Crystal; Space group; Theory; Result; observed
trigonal ZrOSe; P3m1, trigonal; HSE06 hybrid DFT; computed smallest valence-to-conduction band separation at the same k-point 2.19 eV; -
tetragonal K2AlF5; P4/mmm, tetragonal; r2SCAN meta-GGA; computed smallest valence-to-conduction band separation at the same k-point 7.48 eV; -
monoclinic SrLu2O2F4; P21/c, monoclinic; HSE06 hybrid DFT; computed smallest valence-to-conduction band separation at the same k-point 6.59 eV; -
orthorhombic Cu2GaSiPS3; Pmn21, orthorhombic; HSE06 hybrid DFT; computed smallest valence-to-conduction band separation at the same k-point 1.35 eV; -
orthorhombic YbBr2; Pbcn, orthorhombic; r2SCAN+rVV10; computed smallest valence-to-conduction band separation at the same k-point 0.98 eV; -
orthorhombic MnBr2; Pbcn, orthorhombic; r2SCAN+U+rVV10; computed smallest valence-to-conduction band separation at the same k-point 3.79 eV; MnBr2 (P-3m1): band gap = 5.1 eV (film, 2 layers, 1.7 K, scanning tunnelling spectroscopy)
orthorhombic RbBrCl2; Pnma, orthorhombic; r2SCAN+rVV10; computed smallest valence-to-conduction band separation at the same k-point 2.88 eV; -
Ca4SnS5; I4/mmm; HSE06 hybrid DFT; "computed smallest valence-to-conduction band separation at the same k-point 0.77 eV; mass per unit volume 3.11 g/cm³; decomposition energy ΔEd (compound minus competing phases) 26 meV atom⁻¹"; -
β-Zn2V2O7; C2/m; HSE06 hybrid DFT; computed smallest valence-to-conduction band separation at the same k-point 3.74 eV; -
cubic Na6BiH2Br; Fm-3m, cubic; HSE06 hybrid DFT; computed smallest valence-to-conduction band separation at the same k-point 1.93 eV; -
RbB2F7; Imm2; r2SCAN0; "computed smallest valence-to-conduction band separation at the same k-point 11.30 eV; mass per unit volume 2.36 g/cm³; decomposition energy ΔEd (compound minus competing phases) 26 meV atom⁻¹"; -
zinc-blende BeO; -; r2SCAN meta-GGA; computed smallest valence-to-conduction band separation at the same k-point 8.51 eV; BeO (wurtzite, P63mc): band gap = 10.6 eV
rhombohedral AgVF6; R-3, rhombohedral; r2SCAN+U; computed smallest valence-to-conduction band separation at the same k-point 1.21 eV; -
rhombohedral Li3PdH7; R3m, rhombohedral; r2SCAN meta-GGA; computed smallest valence-to-conduction band separation at the same k-point 2.55 eV; -
CsWO3(OH); P21; HSE06 hybrid DFT; computed smallest valence-to-conduction band separation at the same k-point 5.01 eV; -
tetragonal CsTiF4; P4/mmm, tetragonal; HSE06 hybrid DFT; "computed smallest valence-to-conduction band separation at the same k-point 3.38 eV; mass per unit volume 3.94 g/cm³"; -
cubic LiTl3Br6; Fm-3m, cubic; r2SCAN+rVV10; computed smallest valence-to-conduction band separation at the same k-point 1.01 eV; -
Na5LiSb2; P4/nmm; r2SCAN+rVV10; computed smallest valence-to-conduction band separation at the same k-point 1.26 eV; -
rhombohedral Na2TiTeO6; R3, rhombohedral; HSE06 hybrid DFT; computed smallest valence-to-conduction band separation at the same k-point 4.54 eV; -
CsZnBr3; R3m; HSE06 hybrid DFT; computed smallest valence-to-conduction band separation at the same k-point 4.25 eV; -
rhombohedral BiAlO3; R3m, rhombohedral; r2SCAN meta-GGA; computed smallest valence-to-conduction band separation at the same k-point 3.55 eV; -
TlMnF3; Pm-3m; HSE06 hybrid DFT; computed smallest valence-to-conduction band separation at the same k-point 4.44 eV; -
rhombohedral GaCrSe3; R3m, rhombohedral; r2SCAN+rVV10; computed smallest valence-to-conduction band separation at the same k-point 1.42 eV; -
tetragonal GaGeSbO6; P42nm, tetragonal; HSE06 hybrid DFT; "computed smallest valence-to-conduction band separation at the same k-point 3.35 eV; mass per unit volume 6.52 g/cm³; decomposition energy ΔEd (compound minus competing phases) -2 meV atom⁻¹"; -
monoclinic Bi2AlI5; C2/m, monoclinic; HSE06 hybrid DFT; computed smallest valence-to-conduction band separation at the same k-point 1.63 eV; -
Zn(OH)2; P212121; r2SCAN+D4; computed smallest valence-to-conduction band separation at the same k-point 3.45 eV; -
triclinic FeHfF6; P-1, triclinic; r2SCAN+U; computed smallest valence-to-conduction band separation at the same k-point 3.50 eV; -
CuPt-ordered InGaP2; R3m; HSE06 hybrid DFT; computed smallest valence-to-conduction band separation at the same k-point 1.49 eV; band gap = 1.85 eV (CuPt-ordered, 298 K, ordered alloy, smallest gap observed)
orthorhombic AlSCl; Pmn21, orthorhombic; r2SCAN+rVV10; computed smallest valence-to-conduction band separation at the same k-point 4.19 eV; -
Ca(OH)F; P21/m; HSE06 hybrid DFT; computed smallest valence-to-conduction band separation at the same k-point 6.63 eV; -
1T-ZrSe2; P-3m1, trigonal; HSE06 hybrid DFT; computed smallest valence-to-conduction band separation at the same k-point 1.80 eV; smallest direct gap = 1.61 eV
Li2MoO3; P-1; r2SCAN+U; computed smallest valence-to-conduction band separation at the same k-point 1.60 eV; -